Ca2CdTe3 [Immm] / PET-OMAD-S (machine-learned potential) (remark: without LO-TO splitting) / top zone-centre optical mode: 181 cm⁻¹
rutile-type IrO₂, +2% uniaxial strain along [100] / HISS+SOC (remark: without LO-TO splitting) / top zone-centre optical mode: 811 cm⁻¹; vs measured: unstrained IrO2 (rutile, P42/mnm): highest zone-centre phonon 752 cm⁻¹ (A1g, highest of Raman-active modes only, Raman scattering)
Sc4BBr3Cl2 [C2/m] / DFT (PBEsol) (remark: without LO-TO splitting) / top zone-centre optical mode: 555 cm⁻¹
GaHfZr2N4 [P2/m] / DFT (PBEsol) (remark: without LO-TO splitting) / top zone-centre optical mode: 583 cm⁻¹
BaNb₂O₆ [Pbam] / N12 (remark: without LO-TO splitting) / top zone-centre optical mode: 837 cm⁻¹
HfZr2 [P6/mmm] / vdW-DF3-opt2 (remark: without LO-TO splitting) / top zone-centre optical mode: 164 cm⁻¹
C₁₆H₂₀CuN₄O₆ [P-1] / r2SCAN+rVV10 (remark: has imaginary modes; without LO-TO splitting) / top zone-centre optical mode: 3768 cm⁻¹
Al3GaO4 [P1], +1.2% uniaxial strain along [001] / DFT (r2SCAN) (remark: without LO-TO splitting) / top zone-centre optical mode: 744 cm⁻¹
CaMn(PO₄)₂ [P-3] / r2SCAN+U (remark: has imaginary modes; without LO-TO splitting) / top zone-centre optical mode: 1164 cm⁻¹
Ba₂SiSe₃S [P2₁/m] / r2SCAN+rVV10 (remark: without LO-TO splitting) / top zone-centre optical mode: 504 cm⁻¹
Pb2Se3S [Fmm2] / PET-OMAD-S (machine-learned potential) (remark: without LO-TO splitting) / top zone-centre optical mode: 352 cm⁻¹
TiNbMo [P3m1] / DFT (PBEsol) (remark: without LO-TO splitting) / top zone-centre optical mode: 211 cm⁻¹
Cu₃AgCl₄ [I-42m], +1.6% biaxial strain in the (001) plane, other dimensions held / DFT (r2SCAN) (remark: without LO-TO splitting) / top zone-centre optical mode: 230 cm⁻¹
LiCu₂BiS₄ [I-42m], -0.75% biaxial strain in the (001) plane / PET-MAD-S 1.6 (machine-learned potential) (remark: without LO-TO splitting) / top zone-centre optical mode: 395 cm⁻¹
HoPO₄ [I4₁/amd] / DFT (r2SCAN) (remark: without LO-TO splitting) / top zone-centre optical mode: 1063 cm⁻¹; vs measured: highest zone-centre phonon 1055 cm⁻¹ (295 K, micro-Raman)
tetragonal TlSe [I4/mcm] / DFT (PBEsol) (remark: without LO-TO splitting) / top zone-centre optical mode: 191 cm⁻¹
YZrF₆ [Fm-3m] / hybrid DFT (HSE06) (remark: without LO-TO splitting) / top zone-centre optical mode: 550 cm⁻¹
TaIrO₄ [C2/m] / DFT (PBEsol) (remark: without LO-TO splitting) / top zone-centre optical mode: 952 cm⁻¹
Ta4Au [I4/m], -1% biaxial strain in the (110) plane / PET-OMAD-S (machine-learned potential) (remark: without LO-TO splitting) / top zone-centre optical mode: 171 cm⁻¹
spinel CdIn2O4 [Fd-3m], -1.2% biaxial strain in the (111) plane / DFT (r2SCAN) (remark: without LO-TO splitting) / top zone-centre optical mode: 613 cm⁻¹
In₂Al₂N₃P [Cm], +1% uniaxial strain along [001] / PET-OMat-S+D3(BJ) (machine-learned potential) (remark: without LO-TO splitting) / top zone-centre optical mode: 676 cm⁻¹
Zn2Sc3InO8 [R-3m], on the lattice of Zn2Al3InO8 / r2SCAN+D3(BJ)-ATM (remark: without LO-TO splitting) / top zone-centre optical mode: 793 cm⁻¹
LuPd₄ [I4/m] / hybrid DFT (HSE06) (remark: without LO-TO splitting) / top zone-centre optical mode: 177 cm⁻¹
Ba₂Ag₂S₂Se [C2/m], +3% biaxial strain in the (001) plane, other dimensions held / SevenNet-l3i5 (machine-learned potential) (remark: without LO-TO splitting) / top zone-centre optical mode: 179 cm⁻¹
Lu2Ti2O7 [C2/m] / DFT (PBEsol) (remark: without LO-TO splitting) / top zone-centre optical mode: 841 cm⁻¹
ScGe₂ [Cmcm], +1.2% uniaxial strain along [001] / DFT (PBEsol) (remark: without LO-TO splitting) / top zone-centre optical mode: 275 cm⁻¹
TiMnSb [P4/nmm] / WC (remark: without LO-TO splitting) / top zone-centre optical mode: 310 cm⁻¹
titanite-type CaGe₂O₅ [C2/c], +1% biaxial strain in the (001) plane / DFT (PBEsol) (remark: without LO-TO splitting) / top zone-centre optical mode: 832 cm⁻¹
Ba₂VS₃F₂ [Pnma] / DFT (r2SCAN) (remark: without LO-TO splitting) / top zone-centre optical mode: 526 cm⁻¹
MgSc2SnN4 [I-42m] / HSE12s (remark: without LO-TO splitting) / top zone-centre optical mode: 673 cm⁻¹
ZnAgCl3 [P-31m] / SevenNet-0 (machine-learned potential) (remark: without LO-TO splitting) / top zone-centre optical mode: 234 cm⁻¹
TaCu₃Al₂ [P6₃/mmc] / DFT (PBEsol) (remark: without LO-TO splitting) / top zone-centre optical mode: 344 cm⁻¹